vacancy-ordered double perovskite Cs2TeI6 was studied in HSE06, on r2SCAN+rVV10's cells, where its rate of change of the HSE06 band gap with pressure equals -192.3 meV per GPa. Within r²SCAN, B1 Re2 W1 (Pnma, No. 62) is found to have a cell volume per atom of 12.6 Å³/atom. Within r²SCAN, Li2 Ni1 O2 (P-3m1, No. 164) is found to have a cell volume per atom of 8.3 Å³/atom. Experimentally, Li2 Ni1 O2 (Immm) has a volume of 9.39 Å³/atom (diffraction). Ag1 In1 Mg2 S4 (Pmn2_1, No. 31) (temperature: 300, bands: hse06, carriers: holes, doping: 19) was studied in AMSET (r2SCAN's bands fitted to HSE06's, with spin-orbit coupling), where its S (AMSET, p = 10¹⁹ cm⁻³, T = 300 K) equals 378 μV/K, its AMSET-calculated p-type power factor maximized over carrier concentration at room temperature equals 12.0 μW/(cm K²) and its maximum p-type thermoelectric figure of merit at room temperature (assumed κ_L) equals 0.23. As2 Ge2 Te1 (Cmc2_1, No. 36) was studied in r2SCAN+rVV10, where its calculated VBM–CBM gap equals 0.29 eV. Within r2SCAN+U, α-LiFePO4 is found to have a D_calc of 3.60 g/cm^3. When LiFePO4 (Pnma) is measured, the density is 3.6 g/cm³ (olivine, theoretical density). Within r²SCAN, HfGeO4 (I41/a) is found to have a cell volume per atom of 10.3 Å³/atom. Measurements on it find a volume of 10.34 Å³/atom (diffraction). CaCu5-type LaCu5 was studied in GGA-PBEsol, where its K_0 equals 112 GPa. Within r²SCAN, F4 Ge2 O1 Sr1 (I4/mmm, No. 139) is found to have a D_calc of 4.45 g/cm^3, an energy relative to the most stable decomposition products of 225 meV/atom and an atomization energy per atom of 4.57 eV atom⁻¹. Within r²SCAN, SrLu2O(BO3)2 (Pnma) is found to have a cell volume per atom of 13.6 Å³/atom. Ce1 Cl2 F6 (Immm, No. 71) was studied in r2SCAN+rVV10, where its D_calc equals 3.71 g/cm^3, its energy relative to the most stable decomposition products equals 123 meV/atom and its atomization energy per atom equals 3.71 eV atom⁻¹. β-NaFeO2-type LiGaS2 (wavelength: 2090) was studied in crystal optics for second-harmonic generation (r2SCAN's bands, shifted to HSE06's gap), where its optical birefringence at 2090 nm equals 0.041 and its shortest phase-matched second-harmonic wavelength equals 654 nm. Cl4 Rb2 Sn1 (Fmm2, No. 42) was studied in r2SCAN+rVV10, where its cell volume per atom equals 35.1 Å³/atom. Within DFT-LDA, Mo1 N2 Zr1 (P-6m2, No. 187) is found to have a density of states within about 0.2 eV of the Fermi energy of 0.508 states/eV per atom. Within PBEsol, from the optical spectrum, C16 Cd1 Cs4 (P-3m1, No. 164) (wavelength: 633, thickness: 10) is found to have a Drude plasma frequency of 2.75 eV. F6 Fe1 O1 V1 (Cmc2_1, No. 36) was studied in r2SCAN+rVV10, where its D_calc equals 3.20 g/cm^3 and its atomization energy per atom equals 4.74 eV atom⁻¹.